DFT results

| crystal | space group | case | method | result | expt. |
|---|---|---|---|---|---|
| α-TiNI | - | - | vdW-DF3-opt2 | density 5.06 g/cm³; energy above competing phases 28 meV/atom; states at Fermi level 0.02 per eV per atom | - |
| CaHSeI | #156 | - | r2SCAN+rVV10 | density 3.52 g/cm³; energy above competing phases 42 meV/atom; cohesive energy 3.42 eV/atom | - |
| AlP | #61 | - | DFT (r2SCAN) | density 2.24 g/cm³; energy above competing phases 77 meV/atom; cohesive energy 4.16 eV/atom | AlP (sphalerite, F-43m): cohesive energy = 186.85 kcal/mol (heat of atomization from formation and evaporation heats); AlP (zincblende, F-43m): density = 2.424 g/cm³ (calculated from unit cell) |
| EuBrF | #62 | - | DFT (r2SCAN) | density 6.11 g/cm³; energy above competing phases 49 meV/atom; cohesive energy 4.70 eV/atom | - |
| Ti₂CdC | #194 | - | DFT (r2SCAN) | density 6.13 g/cm³; cohesive energy 5.14 eV/atom; states at Fermi level 0.46 per eV per atom | - |
| NaLi2Sb | Fm-3m | - | DFT (r2SCAN) | density 3.34 g/cm³; energy above competing phases -12 meV/atom; cohesive energy 2.39 eV/atom | - |
| In2Se2S | Cc | - | r2SCAN+rVV10 | density 4.95 g/cm³; cohesive energy 3.43 eV/atom | - |
| Na₂MnO₄ | #63 | - | r2SCAN+U | density 2.91 g/cm³ | - |
| NaTlSe₂ | #166 | - | DFT (r2SCAN) | density 6.29 g/cm³; energy above competing phases 28 meV/atom; cohesive energy 2.71 eV/atom | - |
| face-centered cubic Pt | - | without spin polarization | DFT (r2SCAN) | density 21.19 g/cm³; cohesive energy 5.68 eV/atom | Pt (Fm-3m): cohesive energy = 5.87 eV per atom (with the zero-point energy taken out); Pt (fcc, Fm-3m): density = 21.4 g/cm³ (293 K) |
| SrNiIr | #74 | - | DFT (r2SCAN) | density 10.50 g/cm³; energy above competing phases 0 meV/atom; cohesive energy 4.71 eV/atom; states at Fermi level 0.58 per eV per atom | - |
| LuPdAl₂ | #63 | - | DFT (r2SCAN) | density 7.67 g/cm³; energy above competing phases -22 meV/atom; cohesive energy 4.73 eV/atom; states at Fermi level 0.38 per eV per atom | - |